According to r2SCAN, Al₄Nb₃Ti (No. 31) has a mean interband ε2 from 800 to 2500 nm of 38. According to r²SCAN + SOC, PdRuSb₂Zr₂ (No. 122) (remark: The undoped crystal's own electrons and holes change the coefficient by 10 μV/K or more up to 10¹⁹ per cm³ at 900 K, and the second set's often at heavier doping and lower temperature too. Those values hang on the gap, and on giving electrons and holes the same relaxation time. HSE06 gives these bands a gap of 1.14 eV) has a undoped conductivity over relaxation time (a, 600 K) of 0.0012 ×10¹⁸ per Ω m s, a undoped conductivity over relaxation time (a, 900 K) of 0.050 ×10¹⁸ per Ω m s, a undoped conductivity over relaxation time (c, 600 K) of 0.00080 ×10¹⁸ per Ω m s and a undoped conductivity over relaxation time (c, 900 K) of 0.030 ×10¹⁸ per Ω m s. According to HSE06 + SOC, N₂OSrW (No. 1) has a undoped carriers of each sign (900 K) of 3.2e+16 per cm³. According to r²SCAN + SOC, AlCl₄H (No. 15) has a r2SCAN gap with the coupling of 5.98 eV. At the HSE06 level, KScCrBr6 (C2/c) shows a calculated band gap of 2.89 eV. According to r2SCAN, MgVO(AsO4) (P212121) (at 600 K) has a frequency below which heat is carried (50%) of 71 cm-1 and a frequency below which heat is carried (90%) of 366 cm-1. According to r2SCAN, Hf6CrSn2 (P-62m) (+3.6% biaxial strain in the (10-10) plane) has a volume of 21.5 Å³/atom. According to r²SCAN+rVV10, Cu(C₂SO₄F₃)₂·4H₂O (No. 2) has an energy above hull of 184 meV/atom, a cohesive energy of 4.23 eV/atom and a density of 2.36 g/cm³. At the r2SCAN level, HfO₄Ti₃Zr₄ (No. 156) shows a formation energy of -1.88 eV/atom. At the r2SCAN level, AlSiZr (No. 63) shows a unscreened plasma energy of free electrons of 4.62 eV, a least unscreened plasma energy over polarisations of 3.94 eV, a lowest plasmon of 17.45 eV, a sunlight absorbed by an opaque piece of 43 %, a daylight through a 10 nm film of 20 % and a width of hyperbolic range of 0.00 eV. According to r²SCAN+rVV10 with HSE06 band edges, I4̄2m Cu₂ZnGeS₄(110) deposited on F4̄3m AlSb(110) has a valence offset (film less substrate) of -0.66 eV and a conduction offset (film less substrate) of -0.55 eV. According to PBE0, tetragonal C₂Ce has a volume of 16.2 Å³/atom. When it is measured, the volume is 16.21 Å³/atom (diffraction). At the PBEsol+DMFT level, MoW₂ (No. 65) shows a largest lasting moment of a d shell in the paramagnet of 0.000 μB, a largest instantaneous moment of a d shell of 1.712 μB and a mass enhancement of the quasiparticles of 1.035. According to r²SCAN+rVV10, MnN₂S₂ (No. 2) has an elastic constant (C44) of 2.3 GPa, an elastic constant (C55) of 4.2 GPa, an elastic constant (C66) of 35.0 GPa, an elastic constant (C14) of 1.4 GPa, an elastic constant (C15) of -1.3 GPa and an elastic constant (C16) of -0.5 GPa. According to r2SCAN, As₃P₃Sc₁₀ (No. 189) has a bulk modulus of 100 GPa. According to PET-OMat-S (machine-learned potential), YB6 (Pm-3m) has a lowest optical phonon at the zone centre (negative if imaginary) of 119.4 cm⁻¹. According to r2SCAN, AlHfSc (No. 65) (remark: the magnetic order is undecided) has a largest atomic moment of 0.16 μB, a magnetisation of 0.00 T, a size of the spin polarisation at Fermi level of 0.00 % and a lead of parallel spins over the best other order of 0.0 meV per magnetic atom. At the r2SCAN level, CuS2 (Pnnm) (remark: metallic, and in good metals electrons carry most of the heat) shows an electronic thermal conductivity by Wiedemann Franz at 300 K of 34 W/(m K), a bulk over shear modulus of 2.49, a longitudinal sound speed of 5.55 km/s, a transverse sound speed of 2.84 km/s, a mean sound speed of 3.18 km/s, a Debye temperature of 373 K and a minimum lattice thermal conductivity of 0.97 W/(m K). In experiments on CuS2 (Pa-3), the Debye temperature is 388 K (calorimetric, low-temperature specific heat). At the r²SCAN with HSE06 band edges level, the point defect N_B in BCaN₃Sr₂ (No. 123) (at the allowed chemical potentials that minimize its formation energy) (remark: further charges may be stable) shows a formation energy with Fermi level at valence band top (charge 0) of 1.79 eV, a formation energy with Fermi level at valence band top (charge -1) of 3.18 eV and a formation energy with Fermi level at valence band top (charge -2) of 4.89 eV. At the r²SCAN+rVV10 and r²SCAN level, Ba₅Ga₄S₇Te₄ (No. 44) shows an elastic constant (C44) of 9.6 GPa, an elastic constant (C55) of 21.0 GPa and an elastic constant (C66) of 30.4 GPa. According to HSE06, CoCuO₃ (No. 148) has a calculated band gap of 2.13 eV. According to HSE06, AgCl₈Fe₂ (No. 12) has a sizes of the largest moments within atomic spheres (Fe) of 3.87 μB, a sizes of the largest moments within atomic spheres (Ag) of 0.38 μB and a sizes of the largest moments within atomic spheres (Cl) of 0.18 μB. At the r2SCAN level, Hf4TaRu5 (P4/mmm) shows a unscreened plasma energy of free electrons of 3.90 eV, a least unscreened plasma energy over polarisations of 3.11 eV, a lowest plasmon of 15.68 eV, a sunlight absorbed by an opaque piece of 47 %, a daylight through a 10 nm film of 21 % and a width of hyperbolic range of 0.00 eV. According to r2SCAN, As₂NiZr₆ (No. 189) has a reflectance (450 nm) of 48 %, a reflectance (550 nm) of 54 %, a reflectance (633 nm) of 53 % and a reflectance (650 nm) of 52 %.